DFT results

- Ga3Zn4La (space group P4/mmm): DFT (r2SCAN) density of electronic states at ε_F 0.24 per eV per atom
- Al5Co2 (space group R-3m), no spin: mTASK density of electronic states g(E) within roughly 0.4 eV on either side of the Fermi level 0.609 states/eV per atom
- AuBa2O2Br (space group R-3m): MACE-MPA-0 (machine-learned potential) (remark: without LO-TO splitting) highest Γ-point phonon frequency 505 cm-1
- VCuSb2S6 (space group P1): hybrid DFT (HSE06) calculated bandgap energy 0.92 eV
- cubic diamond (C), complex formed by a substitutional S dopant and a substitutional Ge dopant: hybrid DFT (HSE06) E(1+/2+) - E_VBM 2.30 eV, E_CBM - E(1+/2+) 3.00 eV, E(0/1+) - E_VBM 3.38 eV, donor ionization energy (0/1+) 1.92 eV, acceptor ionization energy (1−/0) 5.01 eV, E_CBM - E(1−/0) 0.30 eV
- NpInNa2S4 (space group P2/m): DFT (r2SCAN) ΔE_f -1.47 eV per atom
- Rh2BaAs2 (space group C2/c): DFT (r2SCAN) cell volume per atom 22.1 A^3/atom
- cubic CuCl (100) grown on tetragonal ZnGeP2 (100), lattice match 2: r²SCAN+rVV10 minimum film–substrate interatomic distance 2.17 Å
- wurtzite-stannite CdCu2GeS4 (space group Pmn21): r²SCAN shifted to the HSE06 gap calculated absorption onset relative to the band gap 0.09 eV, lowest photon energy with direct absorption coefficient α_dir ≥ 10 μm⁻¹ 2.77 eV, direct-transition absorption coefficient α(589 nm) 4.4 per μm, ideal solar conversion efficiency of a 0.5 micron thick PV cell without phonon-assisted absorption 26.5 %
- melt-quenched amorphous ZrO (atomic ratio Zr:O = 33.3:66.7), P dopant on a Zr site, mean over sites: DFT (r2SCAN) (remark: the same calculation in HSE06 failed its lab check; a learned potential made the glass) E(0/1+) - E_VBM 3.68 eV, acceptor ionization energy (1−/0) 2.29 eV, E(1−/1+) - E_VBM 2.98 eV
- BN (space group F-43m), Cr substituting for B, 1 in 27: PBEsol+SOC total spin moment per cell 3 μ_B, largest single-site spin moment (m_max) 2.485 μ_B, largest single-atom μ_orb (magnitude) 0.018 μ_B
- Hf4PS5 (space group C2/m): DFT (r2SCAN) (remark: metallic, and in good metals electrons carry most of the heat) bulk/shear modulus ratio 1.59, P-wave velocity V_P 4.55 km s⁻¹, transverse elastic wave velocity v_t 2.66 km s⁻¹, average speed of sound 2.95 km s⁻¹, characteristic Debye temperature Θ 321 K, amorphous limit of the lattice thermal conductivity 0.73 W/m·K
- TiPo (space group P63/mmc): DFT (r2SCAN) net magnetic moment μ 0.00 Bohr magnetons per atom
- β-PbF2 (110) grown on cation-ordered rock-salt Li3NbO4 (110): r²SCAN+rVV10 interfacial work of separation 0.77 J/m2, shortest distance across the interface 1.90 Å, interfacial dipole -0.46 eV
- FeYCsS3 (space group P21/m): r²SCAN+rVV10 shifted to the HSE06 gap long-wavelength refractive index 2.18, high-frequency relative permittivity 4.74, refractive index at 589 nm 2.61, static electronic birefringence 0.388, lowest photon energy with direct absorption coefficient α_dir ≥ 1 μm⁻¹ 2.24 eV
- Na3MoO4Cl (space group P4/nmm): DFT-LDA ΔE_f -2.21 eV per atom
- Bi2ZnBa(105) slab (space group I4/mmm): RPBE (remark: relaxed again to a volume 9% larger than its try's) energy of hydrogen adsorption with the revised Perdew–Burke–Ernzerhof (RPBE) functional 0.05 eV
- PdNb2Si2 (space group Immm), +0.75% uniaxial strain along [100]: DFT (PBEsol) (remark: without LO-TO splitting) highest Γ-point phonon frequency 491 cm-1
- NbSe2I2 (space group C2/m): rVV10 cell volume per atom 30.8 A^3/atom
- SnMnAgTe3 (space group P21/m): r²SCAN+rVV10 Mn local moment 4.13 μ_B
- HgCa2NSb (space group P4/mmm): PET-MAD-S 1.6 (machine-learned potential) (remark: without LO-TO splitting) highest Γ-point phonon frequency 393 cm-1
- Ca5CuGa4 (space group P4/mmm): DFT (r2SCAN) reflectance at 450 nm 49 %, reflectance at 550 nm 64 %, reflectance at 633 nm 69 %, reflectance at 650 nm 70 %
- PtF4 (space group Fdd2): r²SCAN with spin–orbit coupling (remark: The undoped crystal's own electrons and holes change the coefficient by 10 μV/K or more up to 10¹⁸ per cm³ at 900 K, and the second set's often at heavier doping and lower temperature too. Those values hang on the gap, and on giving electrons and holes the same relaxation time. r2SCAN usually makes a gap too narrow. HSE06 gives these bands a gap of 3.33 eV; The holes are so heavy that they may hop rather than move in bands, which the calculation assumes) undoped electrical conductivity over relaxation time along the a axis at 900 K 0.00033 ×10¹⁸ per Ω m s, intrinsic σ/τ along b at 900 K 0.00040 ×10¹⁸ per Ω m s, σ_cc/τ at zero doping and T = 900 K 0.00021 ×10¹⁸ per Ω m s
- CuAgHf2 (space group P4/mmm): PET-OMAD-S (machine-learned potential) lowest zone-center optical phonon frequency (negative if imaginary) 78.77 cm-1
- CsGdHgSe3 (space group Cmcm): r²SCAN+rVV10 bulk/shear modulus ratio 1.55, P-wave velocity V_P 2.81 km s⁻¹, transverse elastic wave velocity v_t 1.66 km s⁻¹, average speed of sound 1.84 km s⁻¹, characteristic Debye temperature Θ 174 K, amorphous limit of the lattice thermal conductivity 0.34 W/m·K
- InCu2Gd2 (space group P4/mbm): DFT (PBEsol) single-crystal elastic constant C33 96.04 GPa, single-crystal elastic constant C44 45.78 GPa, largest single-site spin moment (m_max) 7.047 μ_B, Voigt-Reuss-Hill Poisson ratio ν_VRH 0.311, longitudinal sound speed in the polycrystalline material 3.668 km s⁻¹, polycrystalline shear wave velocity 1.920 km s⁻¹; vs lab value: ordered moment 7 μB (for Gd, 2 K, saturation magnetisation per Gd)
- Mg6SrGe2 (space group P4/mmm): DFT (r2SCAN) Drude plasma energy ħΩ_p 4.79 eV, rms Fermi velocity ⟨v_F²⟩^(1/2) 8.48 ×10⁵ m/s, product of resistivity and mean free path 19.1 ×10⁻¹⁶ Ω m², smallest intraband plasma frequency 4.58 eV, largest intraband plasma frequency 5.17 eV, ρλ product along the best axis 17.2 ×10⁻¹⁶ Ω m²
- Y3Ag3Zn2 (space group P-62m): DFT (r2SCAN) density of electronic states at ε_F 0.94 per eV per atom
- B2 NiMn (space group Pm-3m), +3% uniaxial strain along [111]: DFT-LDA (remark: without LO-TO splitting) highest Γ-point phonon frequency 265 cm-1
- VMn2O4 (space group P1): r²SCAN+U electron band mass 24.00 m_e
- Cu3TeS3Br (space group R3m): DFT (r2SCAN) electron density-of-states effective mass 2.5 m_e, effective density of states in the conduction band at 300 K 9.8e+19 per cm³, energy distance from the lowest conduction band to the next 0.00 eV, effective mass of holes 1.5 m_e, m_h* (DOS) 2.6 m_e, VB effective density of states at 300 K 1e+20 per cm³
- PbSrF6 (space group P312): DFT (PBEsol) single-crystal elastic constant C33 49.16 GPa, single-crystal elastic constant C44 28.32 GPa, Voigt-Reuss-Hill Poisson ratio ν_VRH 0.274, longitudinal sound speed in the polycrystalline material 2.679 km s⁻¹, polycrystalline shear wave velocity 1.494 km s⁻¹, Debye temperature (elastic) 187.4 K